With DFT (r2SCAN), we obtain for Rb<sub>5</sub>Nb<sub>3</sub>OF<sub>18</sub> (I4cm) a m<sub>e</sub>*[001] of 0.59 m_e.
With DFT (r2SCAN), we obtain for antiperovskite Fe<sub>3</sub>SnC an imaginary part of the interband dielectric function at 3 eV of 16 and an imaginary part of the interband dielectric function at 5 eV of 11.
Calculations on a (116)-oriented surface of CuIn<sub>2</sub>PS<sub>2</sub> (I-4m2) (outermost layer InS, subsurface CuP, from the bulk band edges) with DFT (r2SCAN) yield a CBM depth below vacuum of 4.68 eV.
Calculations on Pb<sub>2</sub>EuAl<sub>3</sub>O<sub>8</sub> (Pn-3m) with DFT (r2SCAN) yield a magnetic polarization J of 0.33 T.
Calculations on MgNb<sub>6</sub>O<sub>16</sub> (P-1) with DFT (PBEsol) yield a ΔH<sub>f</sub> of -2.69 eV per atom.
Measurements on NbSe2 (P63/mmc) find a plasma energy of 2.71 eV (in the basal plane, from the integrated optical conductivity, on a single crystal). Calculations on 2H-NbSe<sub>2</sub> with r2SCAN, from the optical spectrum yield an intraband plasma energy ħω_p of 2.69 eV.
Calculations on SrMg<sub>3</sub>Rh (P2<sub>1</sub>/m) with DFT (r2SCAN) yield a spectral width of the hyperbolic regime of 0.00 eV and a mean ε2 over 800–2500 nm (interband only, no Drude term) of 38.
Calculations on Nb<sub>2</sub>MnRu (Fm-3m) with DFT (r2SCAN) yield an unscreened Drude ħω_p of 4.05 eV, an energy of the lowest plasmon mode of 10.48 eV, a −ε′/ε″ (633 nm) of 0.12, a solar absorptivity of the opaque material of 34 %, a VLT (10 nm film) of 11 % and a mean ε2 over 800–2500 nm (interband only, no Drude term) of 57.
With DFT (r2SCAN), we obtain for ordered Hf<sub>1.5</sub>Zr<sub>1.5</sub>Al (R32) a Bader partial charge averaged over Hf sites of 0.31 e, a Bader partial charge averaged over Zr sites of 0.57 e and a Bader partial charge averaged over Al sites of -1.32 e.
Calculations on C<sub>10</sub>H<sub>8</sub>N<sub>2</sub>O<sub>2</sub> (C2/c) with r2SCAN+rVV10 yield an effective hole mass m<sub>h</sub> parallel to [101] of 3.5 m_e and a b-axis hole effective mass of 16 m_e.
With r2SCAN+U+rVV10, we obtain for LiCaMnCl<sub>5</sub> (C2/c) an antiferromagnetic transition temperature of 0.62 K, a mean-field ordering temperature of 1.1 K, a Curie–Weiss temperature of -1.5 K, a spin wave (SW) bandwidth W<sub>SW</sub> of 0.13 meV, a spin-wave velocity v<sub>sw</sub> (maximum) of 0.090 km s⁻¹ and a spin-wave velocity along the slowest direction of 0.03 km s⁻¹.
Calculations on Sc<sub>3</sub>Ni<sub>2</sub> (R-3) with DFT (r2SCAN) yield a theoretical band gap E<sub>g</sub> of 0.00 eV.
With hybrid DFT (HSE06), we obtain for Na<sub>8</sub>GdGa<sub>5</sub>Ge<sub>6</sub>O<sub>24</sub>(BH<sub>4</sub>)<sub>2</sub> (P-4) a theoretical band gap E<sub>g</sub> of 5.42 eV.
With r2SCAN+U, we obtain for CrAmTeO6 (P-31c) an electron DOS mass m<sub>de</sub> of 13 m_e, an effective conduction band density of states (300 K) of 1.1e+21 cm^-3, a gap to the next-higher conduction band in the same spin channel of 0.00 eV, an effective mass (holes) of 20 m_e, a density of states effective mass of holes of 13 m_e and an effective valence band density of states (300 K) of 1.1e+21 cm^-3.
Calculations on NiTh<sub>6</sub>Cl<sub>15</sub> (Im-3m) with r2SCAN+rVV10 yield a principal EFG component V<sub>zz</sub> at the Ni site of 4.10 ×10²¹ V/m², a Ni quadrupolar asymmetry parameter η<sub>Q</sub> of 0.08, an unsigned quadrupole coupling constant (QCC) of Ni of 16.1 MHz, a maximum nickel nuclear quadrupole resonance (NQR) frequency of 8.04 MHz, a principal EFG component V<sub>zz</sub> at the Th site of -17.7 ×10²¹ V/m² and a Th quadrupolar asymmetry parameter η<sub>Q</sub> of 0.10.
With DFT (r2SCAN), we obtain for CaHfNi2Al4 (Amm2) a plasma energy ħω_p of 3.59 eV, a r.m.s. Fermi speed of 4.24 ×10⁵ m/s, a product of resistivity and mean free path of 18.0 ×10⁻¹⁶ Ω m², a minimum plasma energy ħω_p of 2.57 eV, a maximum plasma energy ħω_p of 4.66 eV and a ρλ product along the best axis of 11.4 ×10⁻¹⁶ Ω m².
With DFT (PBEsol), we obtain for Ni3Al2Sb2 (R-3m) a calculated density of 6.84 g cm⁻³, a ΔE vs. competing phases of 68 meV atom⁻¹ and a DOS(E<sub>F</sub>) of 0.61 per eV per atom.
Calculations on Rb<sub>3</sub>LiCa<sub>2</sub>F<sub>9</sub> (P-3m1) with hybrid DFT (HSE06) yield a magnitude of the largest F magnetic moment within atomic spheres of 0.17 Bohr magnetons.
With hybrid DFT (HSE06), we obtain for thortveitite-type Sc<sub>2</sub>Ge<sub>2</sub>O<sub>7</sub> (C2/m) a theoretical minimum direct band gap of 6.37 eV and a theoretical energy gap including spin-orbit interaction of 6.34 eV.
With DFT (r2SCAN), we obtain for NiPt<sub>4</sub>Cu (P4/mmm) an unscreened Drude ħω_p of 6.78 eV, a minimum Drude plasma frequency over polarization directions of 5.91 eV, an energy of the lowest plasmon mode of 23.10 eV, a −ε′/ε″ (633 nm) of 0.81, a solar absorptivity of the opaque material of 25 % and a VLT (10 nm film) of 21 %.
In the lab, NdOF (phase not stated) shows a refractive index of 1.82 (at 589 nm). Calculations on rhombohedral NdOF with hybrid DFT (HSE06) yield a high-frequency dielectric constant ε<sub>∞</sub> of 3.21, a n of 1.79, a n<sub>max</sub> − n<sub>min</sub> of 0.066, a below-bandgap Fresnel reflectance of 0.080 and an electronic part of the polarisability (α<sub>el</sub>) of 4.54 Å³ per formula unit.
With RPBE, we obtain for a (170)-oriented surface of Ba<sub>4</sub>Zn<sub>5</sub>As<sub>4</sub>O<sub>3</sub> (C222<sub>1</sub>) (remark: relaxed again to a volume 8% larger than its try's) a RPBE ΔE<sub>ads</sub>(*C) of 4.08 eV.
Calculations on VO<sub>2</sub> (Pbca) with r2SCAN+U yield a lattice vibrational free energy at 50 K of 75 meV atom⁻¹, a lattice vibrational free energy at 100 K of 74 meV atom⁻¹, a lattice vibrational free energy at 200 K of 69 meV atom⁻¹, a lattice vibrational free energy at 298 K of 56 meV atom⁻¹, a lattice vibrational free energy at 600 K of -16 meV atom⁻¹ and a lattice vibrational free energy at 1000 K of -166 meV atom⁻¹.
With r2SCAN+rVV10 shifted to the HSE06 gap, we obtain for C16H9NO2S (P-1) a long-wavelength index of refraction of 1.96, a high-frequency dielectric constant ε<sub>∞</sub> of 3.84, a refractive index at 589 nm of 2.10, a birefringence in the long-wavelength limit of 0.725, a birefringence at 589 nm of 0.954 and an absorption threshold for vertical transitions at α = 1 μm⁻¹ of 3.06 eV.